Calculated properties

Calculations on UO2(SO4) [C2/m] with r²SCAN+rVV10 yield an average volume per atom of 14.7 Å3/atom. In experiments on UO2(SO4) (P21/c), the volume is 15.08 Å³/atom (diffraction). With r²SCAN+rVV10, we obtain for PuSc2Tl3Te6 [C2/m, monoclinic] an effective hole mass along a direction tilted 7° from the normal to the a–b plane of 0.30 mₑ, a hole effective mass along b of 0.59 mₑ and an effective hole mass along a direction 7° from the a axis of 0.73 mₑ. Calculations on CsAt2F [P4/mmm] with r²SCAN + SOC yield an energy separation of the spin-split valence bands of 0.00 meV, a valence-band spin-splitting coefficient α of 0.00 eV Å, a conduction-band spin splitting Δc of 0.00 meV and a spin-splitting coefficient αCB of 0.00 eV Å. Calculations on Sn3Ni12Te [P4/mmm, tetragonal] with r²SCAN yield a real relative permittivity (n² − k²) at 633 nm of -12 and an Im(ε) at 633 nm of 19. With r²SCAN, we obtain for VAlLa3S7 [P6_3, hexagonal] (temp. 600 K) a cubic force at classical thermal amplitudes (% of harmonic) of 25, a four-phonon share of heat-carrying phonon scattering in per cent of 7 and a tunnelling contribution as a percentage of thermal conductivity of 20. With r²SCAN with hybrid band edges, we obtain for amorphous Sc0.7Y0.3O1.5 on GaN (remark: a learned potential made the glass; this method failed a lab check: barrier for electrons) a conduction band offset (CBO, Sc0.7Y0.3O1.5 relative to GaN) of 1.578 eV. Calculations on a substitutional zirconium impurity at the molybdenum site (Zr(Mo)) in AlB2-type MoB2 (1/18 substitution) with HSE06 yield a substitution energy of -2.41 eV. With r²SCAN+rVV10 with HSE06 band edges, we obtain for a cubic CaO(100)/cubic NaH(100) stack a band offset VBM(CaO) − VBM(NaH) of -0.422 eV and a band offset CBM(CaO) − CBM(NaH) of -0.00604 eV. With HSE06 + SOC, we obtain for electron carriers in α-TaBiO4 a peak relaxation-time-normalized power factor at 300 K of 8.5 ×10¹⁰ W/(m K² s), a peak relaxation-time-normalized power factor at 600 K of 18 ×10¹⁰ W/(m K² s) and a peak relaxation-time-normalized power factor at 900 K of 22 ×10¹⁰ W/(m K² s). With r²SCAN, we obtain for Na2ZnGe2S6 [Cc] a computed bandgap energy of 2.76 eV. In experiments on it, the band gap is 3.25 eV. Calculations on PdCu6 [R-3m] with r²SCAN yield a Vzz(Pd) of -1.32 ×10²¹ V/m², an EFG asymmetry parameter η at the Pd site of 0.00, a Pd quadrupolar coupling constant CQ (absolute value) of 21.1 MHz and a max. NQR freq. (Pd) of 6.33 MHz. Calculations on Ni4Y3Si4 [Immm, orthorhombic] with GGA-PBEsol yield a density of states within about 0.4 eV of the Fermi energy of 0.601 states/eV per atom, a GH of 86.22 GPa, an isotropic Young's modulus in the Voigt–Reuss–Hill (VRH) scheme of 213.2 GPa, a VRH Poisson's ratio of 0.236, a polycrystalline P-wave velocity of 6.465 km/s and a shear sound speed (polycrystalline) of 3.800 km/s. With r²SCAN, we obtain for Ir2NbTi5 [P-4m2, tetragonal] a maximum integrated spin magnetization within an atomic sphere of 0.30 μB and a total energy of the lowest non-AM ordering minus that of the lowest AM ordering of -0.2 meV per magnetic atom. Calculations on the cubic LaPb3(110)/tetragonal LaCuOSe(100) interface with r²SCAN+rVV10 yield a minimum interfacial distance of 2.34 Å and an interface dipole of 0.50 eV. Calculations on GaZnFe4N2 [P-6m2, hexagonal] with PET-OMat-S (machine-learned potential) (remark: doubtful: it relaxed to a cell whose proportions differ from the given one's by over 8%; without LO-TO splitting) yield a highest optical phonon frequency at Γ of 546 cm⁻¹. With rev-vdW-DF2, we obtain for ZrPt7Ge2 [I4/mmm] (remark: doubtful: it includes the strain energy of another functional's geometry) an enthalpy of formation of -0.66 eV/atom.